Calculated properties

Sr2Pb in Pnma was studied in r²SCAN+rVV10, where its mass per unit volume equals 5.52 g/cm^3, its decomposition energy (negative if stable) equals -81 meV atom⁻¹ and its atomisation energy per atom equals 3.05 eV/atom.
Sr<sub>3</sub>Ga<sub>3</sub>SiGe<sub>2</sub>H<sub>3</sub> in R3 was studied in DFT-PBE, where its average volume per atom equals 19.7 A^3/atom.
magnesium ruthenium silicide (MgRu<sub>4</sub>Si<sub>3</sub>) in P4/mmm was studied in DFT-r2SCAN, where its formation energy from the elements equals -0.58 eV/atom.
Within revPBE+D3(BJ), the neutral phosphorus vacancy (next to 2 Ga and 2 In) in indium gallium phosphide (In<sub>2</sub>GaP<sub>3</sub>) in Imm2 (supercell of 30 atoms) is found to have a calculated largest E<sub>g</sub> near the Fermi energy of 0.983 eV and a calculated highest occupied to lowest unoccupied eigenvalue gap of 0.000 eV.
lithium tantalum molybdenum hydride (LiTa<sub>2</sub>MoH<sub>6</sub>) in C2/m was studied in DFT-r2SCAN, where its mass per unit volume equals 9.50 g/cm^3, its atomisation energy per atom equals 3.80 eV/atom and its density of states at the Fermi level equals 0.25 per eV per atom.
Within DFT-r2SCAN, sodium bismuth oxide (NaBiO<sub>2</sub>) in C2/c is found to have a mass per unit volume of 7.06 g/cm^3, a decomposition energy (negative if stable) of -19 meV atom⁻¹ and an atomisation energy per atom of 3.74 eV/atom.
Within r²SCAN+U+rVV10, sodium manganese oxide (NaMnO<sub>2</sub>) in Pnma is found to have a net magnetization of 0.00 μ_B/atom.
strontium aluminum boride (SrAlB<sub>4</sub>) in P6/mmm was studied in r²SCAN, for the best-conducting or the mean polarisation, where its energy of the lowest-lying plasmon mode for the most conducting or the mean polarization equals 16.29 eV.
rhombohedral perovskite HgTiO<sub>3</sub> in R-3c was studied in r²SCAN+rVV10, where its mass per unit volume equals 8.70 g/cm^3, its decomposition energy (negative if stable) equals 51 meV atom⁻¹ and its atomisation energy per atom equals 5.00 eV/atom.
Within DFT (LDA), titanium tantalum germanide (TiTaGe<sub>2</sub>) in R-3m (remark: doubtful: it includes the strain energy of another functional's geometry) is found to have a formation energy from the elements of -0.29 eV/atom.
Within DFT-r2SCAN, α-Sn in Fd-3m (under biaxial strain of -0.8% in the (110) plane) is found to have an average volume per atom of 35.0 A^3/atom. In experiments on unstrained Sn (Fd-3m), the volume is 34.19 Å³/atom (diffraction).
rubidium palladium phosphide (RbPd<sub>5</sub>P<sub>3</sub>) in Cmcm was studied in a learned potential, quasi-harmonic to first order, on a structure that the potential relaxed and DFT didn't, where its average linear thermal expansion coefficient at 300 K (machine-learning potential) equals 15.5 ×10⁻⁶ K⁻¹, its average Grüneisen parameter at 300 K from a machine-learning potential equals 2.02, its thermal pressure coefficient at 300 K from a machine-learning potential equals 4.52 MPa/K, its α<sub>a</sub>(300 K) from a machine-learned interatomic potential equals 8.8 ×10⁻⁶ K⁻¹, its b-axis CTE at 300 K (ML potential) equals 20.3 ×10⁻⁶ K⁻¹ and its MLIP-predicted c-axis CTE at 300 K equals 17.3 ×10⁻⁶ K⁻¹.
ScSbSeTe<sub>2</sub> in P2<sub>1</sub>/m was studied in DFT (LDA), where its average volume per atom equals 28.4 A^3/atom.
Ga<sub>2</sub>PAs in I-42d (in the In<sub>2</sub>PAs lattice) was studied in DFT-PBEsol, where its mean nearest-neighbour distance equals 2.570 Å and its ⟨d<sub>NN</sub>⟩ (Ga site, 4-fold coordination) equals 2.591 Å.
Within DFT-PBEsol, AlB2N2P in I-4m2 (+2.4% biaxial strain in the (001) plane, other dimensions held) is found to have a mean nearest-neighbour distance of 1.799 Å, a minimum distance from Al to its nearest neighbors of 1.889 Å and a maximum first-shell bond length around aluminum of 1.889 Å.
Within PW91, an isolated sheet of MnBi<sub>2</sub>Se<sub>2</sub>Te<sub>2</sub> in R-3m (layer count 1) (remark: doubtful: it includes the strain energy of another functional's geometry) is found to have a formation energy from the elements of -0.27 eV/atom.
lithium palladium silicide (Li<sub>3</sub>PdSi) in P6<sub>3</sub>/mmc was studied in DFT-r2SCAN, where its average volume per atom equals 15.0 A^3/atom.
CaN2 in I4/mmm was studied in DFT-r2SCAN, where its mass per unit volume equals 2.98 g/cm^3 and its density of states at the Fermi level equals 0.42 per eV per atom.
the intermetallic Pt<sub>2</sub>AgCu<sub>4</sub>Al<sub>3</sub> (010) surface in Cm (t<sub>film</sub> = 4.2 Å) was studied in DFT-PBE, where its γ<sub>surf</sub> equals 1.17 J m-2.
K2NaSb in Cmcm was studied in DFT-HSE06, where its average volume per atom equals 39.6 A^3/atom.
sodium iron fluoride (NaFe<sub>2</sub>F<sub>6</sub>) in P4<sub>2</sub>nm was studied in r²SCAN+U, where its net magnetization equals 0.11 μ_B/atom.
HgTe in F-43m was studied in DFT-PBEsol, where its v<sub>L</sub> (polycrystal) equals 2.781 km s⁻¹, its shear sound speed (polycrystalline) equals 1.346 km s⁻¹ and its Θ<sub>D</sub> (elastic) equals 138.2 K. In experiments on it, the longitudinal speed of sound is 2.76 km/s (298 K) and the Debye temperature is 148 K (zincblende, calorimetric, low-temperature limit).
intermetallic TiAlCu<sub>2</sub> in P4mm (in the TiCoCu<sub>2</sub> lattice) was studied in LDA (VWN), where its density of states within about 0.2 eV of the Fermi energy equals 0.537 states/eV per atom and its mean Fermi velocity ⟨v<sub>F</sub>⟩ equals 3.604 10⁵ m/s.
Within r²SCAN+rVV10, HoMo<sub>6</sub>Se<sub>6</sub>S<sub>2</sub> in R-3 is found to have a mass per unit volume of 7.23 g/cm^3, a decomposition energy (negative if stable) of -7 meV atom⁻¹ and a density of states at the Fermi level of 0.43 per eV per atom.
Ti2Fe in I4/mcm was studied in DFT-PBEsol, where its mass per unit volume equals 5.834 g/cm^3, its mean nearest-neighbour distance equals 2.484 Å, its cell parameter a equals 5.725 Å, its lattice constant c equals 5.265 Å and its ⟨d<sub>NN</sub>⟩ (Ti site, 4-fold coordination) equals 2.484 Å.
Within r²SCAN+rVV10, the intermetallic CaPtBi (111) surface in F-43m is found to have a γ<sub>surf</sub> of 0.92 J m-2.
rocksalt CsH in Fm-3m was studied in DFT-HSE06, where its calculated band gap equals 3.26 eV. Experiment gives it a band gap of 4.4 eV (at zero pressure).
A sheet of InTe (two layers, turned 180°, Te over In) was studied in HSE06@PBE, where its calculated smallest direct gap equals 1.683 eV.
Within DFT-r2SCAN, magnesium beryllium nitride (MgBe<sub>2</sub>N<sub>2</sub>) in P-3m1 is found to have an average volume per atom of 7.6 A^3/atom. Experimentally, it has a volume of 7.70 Å³/atom (diffraction).
Within DFT-r2SCAN, manganese cobalt antimonide (Mn<sub>4</sub>CoSb<sub>4</sub>) in P-6m2 is found to have a mass per unit volume of 7.14 g/cm^3, a decomposition energy (negative if stable) of 50 meV atom⁻¹, an atomisation energy per atom of 3.26 eV/atom and a density of states at the Fermi level of 0.35 per eV per atom.
Within DFT-PBEsol, TiSiN in I41md is found to have a formation energy from the elements of -0.65 eV/atom.
Within DFT-PBEsol, rock-salt AgBr in Fm-3m (remark: without LO-TO splitting) is found to have a maximum zone-center phonon frequency (no LO-TO splitting) of 87 1/cm. As measured, it has a highest zone-centre phonon of 79 cm⁻¹ (290 K, far-infrared reflection).